Calculated properties

With r2SCAN, we obtain for Sc<sub>2</sub>Ir<sub>2</sub>Ga<sub>3</sub>Ge (Cm, no. 8) a N(E<sub>F</sub>) including spin-orbit coupling of 0.49 per eV per atom.
Calculations on Mg2RhIr2Zn5 (P4/mbm) with r2SCAN yield a real part of the relative permittivity at 633 nm of 1.7 and an ε<sub>2</sub> at 633 nm of 14.
Calculations on low-temperature argyrodite Ag<sub>8</sub>SnSe<sub>6</sub> (structure relaxed at the r²SCAN level) with PBE0 (remark: it relaxed far from the starting structure) yield a computed direct band gap of 1.43 eV. Experiment gives it a band gap of 0.8 eV (powder, optical absorption).
Calculations on ScWB4 (Pbam) with HSE06 yield a computed direct band gap of 0.57 eV.
With r2SCAN+rVV10, we obtain for GeO (Pca2<sub>1</sub>, no. 29) a volume of 15.8 Å^3/atom.
Calculations on K<sub>4</sub>HgAs<sub>2</sub> (R-3m, no. 166) with GW (G0W0 from r2SCAN) yield a computed bandgap energy of 1.87 eV.
With r2SCAN, we obtain for Ca3AlO (Pm-3m) (on the lattice of Ca3InO) a computed bandgap energy of 0.00 eV.
With HSE06, we obtain for orthorhombic perovskite TbRhO<sub>3</sub> (remark: 4f levels left out) a computed direct band gap of 2.58 eV.
Calculations on hole transport in rhombohedral CdSnO<sub>3</sub> with HSE06 + spin-orbit coupling yield a S at carrier concentration 1e+18 cm⁻³ and T = 300 K of 823 μV/K, a S at carrier concentration 1e+19 cm⁻³ and T = 300 K of 625 μV/K, a S at carrier concentration 1e+20 cm⁻³ and T = 300 K of 427 μV/K and a S at carrier concentration 1e+21 cm⁻³ and T = 300 K of 230 μV/K.
Calculations on HfAs<sub>2</sub>O<sub>7</sub> (C2/c, no. 15) with r2SCAN yield a heat of formation of -2.07 eV atom⁻¹.
Calculations on NiFeV<sub>4</sub>O<sub>12</sub> (C2, no. 5) with r2SCAN+U yield an O 2p PDOS per atom integrated over occupied states of 4.8 and a band center ε_2p − E<sub>VBM</sub> of occupied O states of -4.18 eV.
With r2SCAN+rVV10, we obtain for NbReMo<sub>2</sub>Se<sub>8</sub> (Pmm2, no. 25) (ε<sub>biax</sub> = +1.5% in the (010) plane) a distance from niobium to the furthest atom in its first coordination sphere of 2.581 Å and a relative change in the (010) interplanar spacing of -0.343 %.
With r2SCAN, we obtain for Zn<sub>4</sub>S<sub>3</sub>Te (R3m, no. 160) a heat of formation of -0.83 eV atom⁻¹.
With r2SCAN, we obtain for SrAl<sub>2</sub>H<sub>2</sub> (P-3m1, no. 164) a percent a-axis strain at 1% volumetric strain of 0.21 and a percentage lattice strain Δc/c at 1% volume dilatation of 0.58.
Calculations on KCu2TaSe4 (Ama2) with r2SCAN + spin-orbit coupling yield a magnitude of the valence-band spin splitting of 0.00 meV and a SOC-induced conduction-band spin splitting of 22 meV.
With r2SCAN, we obtain for Na<sub>4</sub>Sn<sub>3</sub>S<sub>8</sub> (C2/c, no. 15) a m<sub>e</sub>* at 11° from [101] of 0.29 m₀, an electron effective mass along the b axis of 0.40 m₀ and a m<sub>e</sub>* at 14° from [10−1] of 0.55 m₀.
Calculations on Rb2Sc2ZrTe6 (C2/m) with r2SCAN+rVV10 yield an average Bader volume per Rb atom of 30.1 Å³, an average Bader volume per Sc atom of 11.8 Å³, an average Bader volume per Zr atom of 15.1 Å³ and an average Bader volume per Te atom of 46.5 Å³.
Calculations on Pb<sub>5</sub>HgSe<sub>3</sub>Te<sub>3</sub> (P3m1, no. 156) with revTPSS yield a hole effective mass (harmonic mean over directions) of 0.349 m₀.
Calculations on WNi<sub>4</sub>Ir (F-43m, no. 216) with r2SCAN yield a magnetic moment at the Ni site of 0.43 μ_B and a magnetic moment at the Ir site of 0.18 μ_B.
Calculations on SrGeNb<sub>2</sub>O<sub>8</sub> (C2/m, no. 12) with r2SCAN yield a computed smallest valence-to-conduction band gap at the same k-point of 4.667 eV.
Calculations on the (10-11) surface of Ba2MgB6O12 (R-3) (ending in O over O and 2 B) with r2SCAN yield a computed forbidden gap width at the crystal surface of 5.62 eV.
With r2SCAN, we obtain for Ag<sub>6</sub>SiO<sub>4</sub>(SeO<sub>4</sub>) (I4<sub>1</sub>/amd, no. 141) (300 K) a lattice thermal conductivity (κ<sub>l</sub>) along [100] of 1.1 W/mK, a phonon thermal conductivity along b of 1.1 W/mK and a LTC along the c-axis of 1.2 W/mK.
With r2SCAN, we obtain for La<sub>2</sub>Rh<sub>3</sub>Cu<sub>7</sub> (P2/m, no. 10) a 400–700 nm absorption cross section per volume of a sphere in water in the small-particle limit of 16 μm²/μm³ and a 700–1350 nm absorption cross section per volume of a sphere in water in the small-particle limit of 3.8 μm²/μm³.
With HSE06, we obtain for interstitial H in melt-quenched amorphous O<sub>0.6667</sub>Te<sub>0.3333</sub> (remark: this method missed its lab check; a learned potential made the glass) a standard deviation over sites of the vertical charge transition level above the VBM, charge 0 to +1 of 0.78 eV and a standard deviation over sites of the vertical charge transition level above the VBM, charge 0 to -1 of 0.28 eV.
With BLYP, we obtain for pseudolyonsite (Cu<sub>3</sub>V<sub>2</sub>O<sub>8</sub>) (remark: not the ground state; doubtful: the moment doesn't fit the electron count, so bands are partly filled on this k-mesh) a computed widest band gap in the vicinity of the Fermi level of 1.393 eV and a computed HOMO-LUMO gap of 0.000 eV. Experimentally, Cu3V2O8 (P-1) has a band gap of 2.18 eV (powder, diffuse reflectance).
Calculations on Cd₄TeSeS₂ (I-42m) with r2SCAN+rVV10 yield a G of 14.6 GPa, an elastic modulus (E) of 40.3 GPa, a Poisson's ratio of 0.38, a density of 5.33 g cm⁻³, a B of 54.7 GPa and an A^U of 1.2.
With r2SCAN+SOC, we obtain for a substitutional W impurity at the Mo site (next to 8 Mo and 4 Ni) in Mo<sub>9</sub>PtNiCu (P4mm, no. 99) (1 out of 36) a DOS within ~0.4 eV of E<sub>F</sub> of 0.737 states/eV per atom.
With r2SCAN, we obtain for ZrCo<sub>2</sub>Cu (P4/mmm, no. 123) an elastic stiffness constant C<sub>11</sub> of 266 GPa, an elastic stiffness constant C<sub>12</sub> of 116 GPa, an elastic stiffness constant C<sub>13</sub> of 132 GPa, an elastic stiffness constant C<sub>33</sub> of 233 GPa, an elastic stiffness constant C<sub>44</sub> of 110 GPa and an elastic stiffness constant C<sub>66</sub> of 111 GPa.
Calculations on the (0001) face of K<sub>2</sub>PbCr<sub>2</sub>O<sub>8</sub> (R-3m, no. 166) (K-terminated, with 3 O beneath, from the bulk band edges) with HSE06 yield a surface ionization potential (IP) of 5.51 eV.
With r2SCAN+rVV10, we obtain for C<sub>21</sub>H<sub>16</sub>FN (P-1, no. 2) a C 2p PDOS per atom integrated over occupied states of 2.8, a band center ε_2p − E<sub>VBM</sub> of occupied C states of -5.33 eV, a H 1s PDOS per atom integrated over occupied states of 0.7, a band center ε_1s − E<sub>VBM</sub> of occupied H states of -6.30 eV, a N 2p PDOS per atom integrated over occupied states of 3.1 and a band center ε_2p − E<sub>VBM</sub> of occupied N states of -6.04 eV.
With r2SCAN, we obtain for Sc<sub>4</sub>GeSe<sub>3</sub> (Pnnm, no. 58) a volume of 20.7 Å^3/atom.
With r2SCAN, we obtain for Mg<sub>4</sub>In<sub>5</sub> (I4/mmm, no. 139) a d<sub>NN</sub>(Mg–In) of 3.16 Å.